cubic manganic fluoride (MnF3) (#221) by DFT (PBE) → volume 14.4 Å³/atom [measured: MnF3 (C2/c): volume 12.55 Å³/atom (diffraction)]
AlN (F-43m), (110) surface, 9.3 Å film by r2SCAN meta-GGA → surface electron affinity 2.75 eV [measured: AlN (phase not stated): surface electron affinity 1.9 eV (clean surface, approximate)]
tetragonal InAl2P2Sb (#119) by DFT-LDA → volume 24.1 Å³/atom
tetragonal LaPd2Ga2 (#139) by DFT (PBEsol) → lowest optical phonon at the zone centre (negative if imaginary) 71.75 cm⁻¹